First-principles data

When Li2In2GeSe6 (Cc) is calculated with HSEsol, the volume per atom is 25.5 A^3/atom. When it is measured, the volume is 25.68 Å³/atom (296 K, diffraction).

We ran MACE-MPA-0 (machine-learned potential) on As₄BGa₂In (Pmm2, no. 25) and found that its volume per atom is 22.5 A^3/atom.

When AlRb₃S₃ (C2/m, no. 12) is calculated with r²SCAN+rVV10, the volume per atom is 30.7 A^3/atom.

We ran DFT-r2SCAN on NiSi₂TiV₂ (R3̄m, no. 166) and found that its volume per atom is 15.5 A^3/atom.

We ran DFT-r2SCAN on Cu2Al2SeS3 (C2) (-1% uniaxial strain along [010]) and found that its volume per atom is 19.1 A^3/atom.

When As₂BGa (R3m, no. 160) (at 5 GPa) is calculated with r²SCAN+D3(BJ), the volume per atom is 17.1 A^3/atom.

We ran r²SCAN+D3(BJ)+SOC on Cd2STe (Pmn21) (at 1 GPa) and found that its volume per atom is 28.8 A^3/atom.

When francisite (BiClCu₃O₈Se₂) is calculated with PBE+D3, the volume per atom is 14.9 A^3/atom. In the lab, BiClCu3O8Se2 (Pmmn) shows a volume of 14.73 Å³/atom (diffraction).

We ran DFT-r2SCAN on ScFe2SiC (Cmcm) and found that its volume per atom is 12.0 A^3/atom.

We ran DFT-PBEsol on AsMnNi₂ (P4/mmm, no. 123) and found that its volume per atom is 11.6 A^3/atom.

We ran r²SCAN+U on Ba3MnTa2O9 (P-3m1) and found that its volume per atom is 14.1 A^3/atom.

When hexagonal perovskite BaNiO₃ is calculated with r²SCAN+rVV10, the volume per atom is 13.0 A^3/atom. As measured, BaNiO3 (P63/mmc) has a volume of 13.20 Å³/atom (diffraction).

When NaO₈RbRe₂ (C2/m, no. 12) is calculated with DFT-r2SCAN, the volume per atom is 17.1 A^3/atom.

We ran DFT-r2SCAN on AsCoGaNi (Pmn2₁, no. 31) (no spin) and found that its volume per atom is 13.2 A^3/atom.

We ran DFT-r2SCAN on Cd₇S₃SeTe₃ (R3m, no. 160) and found that its volume per atom is 29.9 A^3/atom.

When Ta2OsIr (P4/mmm) is calculated with DFT-PBEsol, the volume per atom is 15.7 A^3/atom.

We ran DFT-r2SCAN on CuNaSe (Cmcm, no. 63) and found that its volume per atom is 21.7 A^3/atom. In the lab, CuNaSe (P4/nmm) shows a volume of 19.11 Å³/atom (diffraction).

We ran DFT (LDA) on A-type Y2O3 (P-3m1) and found that its volume per atom is 12.8 A^3/atom. Experiment gives Y2O3 (Ia-3) a volume of 14.91 Å³/atom (diffraction).

We ran DFT-PBEsol on Ni5Ge3 (C2/c) and found that its volume per atom is 12.0 A^3/atom.

We ran r²SCAN+rVV10 on AlCuInTe₄ (P2₁, no. 4) and found that its volume per atom is 30.9 A^3/atom.

When GaBNSb (Cm) is calculated with DFT-PBEsol, the volume per atom is 14.9 A^3/atom.

We ran r²SCAN+rVV10 on Au₅Cu₄Pd (Cmmm, no. 65) and found that its volume per atom is 14.6 A^3/atom.

We ran PET-OMat-S (machine-learned potential) on wurtzite CdSe and found that its volume per atom is 29.9 A^3/atom. In the lab, CdSe (P63mc) shows a volume of 28.05 Å³/atom (diffraction).

We ran MACE-MPA-0 (machine-learned potential) on CuRu₄Ta₃ (Pmmm, no. 47) (+3% uniaxial strain along [001]) and found that its volume per atom is 15.3 A^3/atom.

We ran DFT-PBEsol on HfZn₃ (I4/mmm, no. 139) and found that its volume per atom is 15.5 A^3/atom.

When CaN₂Zn₂ (P3̄m1, no. 164) is calculated with DFT-r2SCAN, the volume per atom is 12.2 A^3/atom.

When rock-salt GaN (+4.5% biaxial strain in the (110) plane) is calculated with PET-OMat-S (machine-learned potential), the volume per atom is 10.5 A^3/atom. Measurements on unstrained GaN (P63mc) find a volume of 11.52 Å³/atom (diffraction).

When GeSn₄Te₅ (R3̄m, no. 166) is calculated with r²SCAN+rVV10, the volume per atom is 30.6 A^3/atom.

We ran PET-MAD-S 1.6 (machine-learned potential) on BCHf₂ (Amm2, no. 38) and found that its volume per atom is 12.0 A^3/atom.

We ran DFT-r2SCAN on Co₂ScSi₂Ti (Pmn2₁, no. 31) and found that its volume per atom is 13.8 A^3/atom.

We ran DFT-r2SCAN on BaO₅Si₂ (C2/c, no. 15) and found that its volume per atom is 15.3 A^3/atom. Experiment gives it a volume of 15.19 Å³/atom (diffraction).

We ran DFT-PBEsol on Cd₂O₇V₂ (C2/m, no. 12) and found that its volume per atom is 14.0 A^3/atom. In the lab, Cd2O7V2 (P-1) shows a volume of 12.79 Å³/atom (296 K, diffraction).